## C₁₀H₁₃NO₂S (space group P1̄)
r²SCAN+rVV10 results
m_h* (2° from b): 4.0 m0
hole effective mass m_h* at 25° from [100]: 18 m0

## La₂CuAlS₅ (space group Cmc2₁)
r2SCAN results
b-axis hole effective mass: 0.53 m0
hole effective mass along [100]: 1.8 m0
hole effective mass along [001]: 2.1 m0

## TlGd2CuS4 (space group Cmcm)
r2SCAN results
hole effective mass along [100]: 0.71 m0
b-axis hole effective mass: 0.96 m0
hole effective mass along [001]: 2.9 m0

## Sn2Se3 (space group Pnma)
r²SCAN+rVV10 results
hole effective mass along [100]: 0.83 m0
hole effective mass along [001]: 0.99 m0
b-axis hole effective mass: 1.0 m0

## CaBO₂(OH) (space group P2₁)
r2SCAN results
b-axis hole effective mass: 1.0 m0
effective hole mass 7° away from the [101̄] direction: 5.8 m0
effective hole mass 27° away from the [101] direction: 9.1 m0

## K2AgP (space group Cmcm)
r²SCAN+rVV10 results
hole effective mass along [001]: 2.5 m0
b-axis hole effective mass: 2.7 m0
hole effective mass along [100]: 5.5 m0

## LiAg₅Br₂Cl₄ (space group Amm2)
r²SCAN+rVV10 results
hole effective mass along [100]: 0.67 m0
hole effective mass along [001]: 1.3 m0
b-axis hole effective mass: 45 m0

## GaCrTaO₆ (space group P4₂nm)
r²SCAN+U results
in-plane (ab) hole effective mass: 2.2 m0
hole effective mass along [001]: 4.1 m0

## Rb2CaCu2Cl6 (space group C2/m)
r²SCAN+rVV10 results
b-axis hole effective mass: 1.9 m0
hole effective mass m_h* at 16° from [100]: 9.7 m0
hole effective mass at 16° from the normal to the ab plane: 42 m0

## rhombohedral Bi₂Se₃ (space group R3̄m)
r²SCAN+rVV10 results
in-plane (ab) hole effective mass: 0.31 m0
hole effective mass along [001]: 0.60 m0
observed: hole mass 0.24 m_e (in the basal plane, magneto-transport), hole mass 0.12 m_e

## Ba₃SrMg₄F₁₆ (space group Cm)
r2SCAN results
b-axis hole effective mass: 3.4 m0
hole effective mass at 13° from the normal to the ab plane: 29 m0

## RaYbSi₄N₇ (space group P6₃mc)
r2SCAN results
in-plane (ab) hole effective mass: 11 m0
hole effective mass along [001]: 0.92 m0

## ScF3 (space group P6/mmm)
r2SCAN results
in-plane (ab) hole effective mass: 6.4 m0
hole effective mass along [001]: 2.4 m0

## C₁₀H₈ClN (space group Pca2₁)
r²SCAN+rVV10 results
hole effective mass along [001]: 3.0 m0
b-axis hole effective mass: 11 m0
hole effective mass along [100]: 46 m0

## AgFe₂Cl₆ (space group C2)
r²SCAN+U+rVV10 results
b-axis hole effective mass: 3.6 m0
hole effective mass m_h* at 4° from [100]: 4.1 m0
hole effective mass at 4° from the normal to the ab plane: 26 m0

## Ba9As4S15 (space group R3m)
r²SCAN+rVV10 results
in-plane (ab) hole effective mass: 3.5 m0
hole effective mass along [001]: 2.9 m0